{"compound": "orthorhombic HgMg3O4", "space_group": "Pmn21, orthorhombic", "method": "r²SCAN+rVV10", "lattice thermal conductivity along the most conductive direction at 300 K (BTE, r2SCAN) [W/mK]": 13.35}
{"compound": "Cd3Y4Fe2", "space_group": "P2/m", "method": "MACE-MPA-0 (machine-learned potential)", "Voigt–Reuss–Hill shear modulus [GPa]": 24.86, "VRH Young's modulus [GPa]": 64.11, "νH": 0.289, "aggregate compressional wave velocity VP [km s⁻¹]": 3.665, "aggregate shear-wave velocity VS [km s⁻¹]": 1.995, "ΘD (elastic) [K]": 230.5}
{"compound": "Mg3Cu6Al2Ga", "space_group": "C2/m", "method": "optPBE-vdW", "calculated E_gap [eV]": 0.00}
{"compound": "P4/mmm MnGa(101) on R-3m PtCoO2(01-12)", "method": "r²SCAN+rVV10", "work of separation (WoS) [J/m2]": 2.35, "shortest interfacial contact distance [angstrom]": 1.93, "ΔΦ (MnGa relative to PtCoO2) [eV]": -0.48}
{"compound": "hexagonal C3F2K2O9Pb3", "space_group": "P63/mmc, hexagonal", "method": "HSE06 hybrid DFT", "calculated minimum direct energy gap [eV]": 5.02, "calculated Eg^SOC [eV]": 4.28, "calculated direct band gap with SOC [eV]": 4.41, "experiment": "optical gap = 4.32 eV (powder, UV-vis diffuse reflectance)"}
{"compound": "cubic AgSc2Sn", "space_group": "Fm-3m, cubic", "method": "r2SCAN meta-GGA", "log-log slope of magnetic moment versus volume": 1.17, "bulk modulus [GPa]": 81.3}
{"compound": "C36H20N10O10Pb2", "space_group": "P-1", "method": "r²SCAN+rVV10", "mean Bader effective charge QB of Pb [e]": 1.46, "mean Bader effective charge QB of C [e]": 0.34, "mean Bader effective charge QB of O [e]": -0.84, "mean Bader effective charge QB of N [e]": -0.86, "mean Bader effective charge QB of H [e]": 0.10}
{"compound": "tetragonal AgAl3Ni2", "space_group": "P4/mmm, tetragonal", "method": "r2SCAN meta-GGA", "c-axis resistivity–mean free path product [10⁻¹⁶ Ω m²]": 9.731}
{"compound": "hexagonal MoTe2", "system": "Mo self-interstitial (Mo_i)", "method": "r²SCAN+rVV10 with HSE06 band edges", "number of unpaired electrons per defect of charge +2": 0.00, "number of unpaired electrons per defect of charge +1": 1, "number of unpaired electrons per defect of charge 0": 0.00, "number of unpaired electrons per defect of charge -1": 1}
{"compound": "rhombohedral N5Sc8", "space_group": "R-3m, rhombohedral", "method": "r2SCAN meta-GGA", "plasma energy ħω_p [eV]": 3.03, "vF,rms [×10⁵ m/s]": 3.23, "product of electrical resistivity ρ and carrier mean free path λ [×10⁻¹⁶ Ω m²]": 18.7, "smallest principal plasma frequency [eV]": 1.11, "maximum plasma frequency [eV]": 3.62, "ρλ product along the best axis [×10⁻¹⁶ Ω m²]": 13.0}
{"compound": "monoclinic Be2Pb5S5Se2", "space_group": "Cm, monoclinic", "method": "r2SCAN meta-GGA", "V/N [A^3/atom]": 26.7}
{"compound": "monoclinic CuHO5SeTl", "space_group": "P21/m, monoclinic", "method": "r2SCAN meta-GGA", "stiffness coefficient c11 [GPa]": 55.0, "stiffness coefficient c12 [GPa]": 25.3, "stiffness coefficient c13 [GPa]": 18.9, "stiffness coefficient c22 [GPa]": 93.2, "stiffness coefficient c23 [GPa]": 19.0, "stiffness coefficient c33 [GPa]": 38.6}
{"compound": "monoclinic BiSe2", "space_group": "C2/m, monoclinic", "system": "H at an interstitial site (H_i)", "method": "r²SCAN+rVV10 with HSE06 band edges", "(+/−) CTL above the VBM [eV]": 0.62, "(+/−) CTL below the CBM [eV]": 0.17}
{"compound": "monoclinic FeLa4Zn", "space_group": "C2/c, monoclinic", "method": "r2SCAN meta-GGA", "electronic density of states at the Fermi level N(EF) [per eV per atom]": 0.95}
{"compound": "Nb2SeS3", "space_group": "R-3m", "method": "r²SCAN+rVV10", "mean Bader effective charge QB of Nb [e]": 1.77, "mean Bader effective charge QB of Se [e]": -0.73, "mean Bader effective charge QB of S [e]": -0.93}
{"compound": "vacancy-ordered double perovskite Cl6Cs2Ti", "system": "n-type carriers", "method": "r²SCAN+SOC", "peak relaxation-time-normalized power factor at 300 K [×10¹⁰ W/(m K² s)]": 12, "peak relaxation-time-normalized power factor at 600 K [×10¹⁰ W/(m K² s)]": 13, "peak relaxation-time-normalized power factor at 900 K [×10¹⁰ W/(m K² s)]": 11}
{"compound": "UBr2F", "space_group": "R3m", "method": "r²SCAN+rVV10", "F 2p PDOS per atom integrated over occupied states": 5.4, "centroid of the occupied F 2p PDOS (E_VBM = 0) [eV]": -7.59}
{"compound": "rhombohedral AgGaZn6", "space_group": "R-3, rhombohedral", "method": "r2SCAN meta-GGA", "real part ε1 of the complex permittivity for 633 nm light": -35, "ε2 at 633 nm": 40}
{"compound": "CsErS2", "space_group": "R-3m", "system": "at 600 K", "method": "r²SCAN+rVV10", "κ_lat (a axis) [W/mK]": 2.1, "κL,b [W/mK]": 2.1, "κ_lat (c axis) [W/mK]": 1.4}
{"compound": "monoclinic Bi5CuS8", "space_group": "C2, monoclinic", "system": "n-type carriers", "method": "HSE06+SOC", "absolute Seebeck coefficient S(T = 300 K) at doping level N = 1e+18 cm⁻³ [uV/K]": -353, "absolute Seebeck coefficient S(T = 300 K) at doping level N = 1e+19 cm⁻³ [uV/K]": -170, "absolute Seebeck coefficient S(T = 300 K) at doping level N = 1e+20 cm⁻³ [uV/K]": -44}
{"compound": "Ba3CaP2N6", "space_group": "P-3m1", "method": "r2SCAN meta-GGA", "energy above the ground-state hull [meV per atom]": 61, "cohesive energy of the solid [eV atom⁻¹]": 4.75, "crystal density [g/cm³]": 4.47}
{"compound": "amorphous Si59Al24Ba17 oxide", "method": "r²SCAN+rVV10", "remark": "a learned potential made the glass; this method failed its lab check; its conductivities tend to be low", "κAF at 100 K [W/mK]": 0.381, "κAF at 150 K [W/mK]": 0.524, "κAF at 200 K [W/mK]": 0.625, "κAF at 250 K [W/mK]": 0.697, "κAF at 400 K [W/mK]": 0.826, "κAF at 500 K [W/mK]": 0.872}
{"compound": "1T-Se2Sn", "space_group": "P-3m1, trigonal", "system": "uniaxial strain ∥ [11-20]: +4.5%", "method": "PET-OMat-S+D3(BJ) (machine-learned potential)", "remark": "doubtful: it relaxed to a cell whose proportions differ from the given one's by over 8%; without LO-TO splitting", "highest optical phonon frequency at Γ [cm⁻¹]": 228}
{"compound": "tetragonal BaCs4I5", "space_group": "I4/m, tetragonal", "method": "r2SCAN meta-GGA", "B0 [GPa]": 10}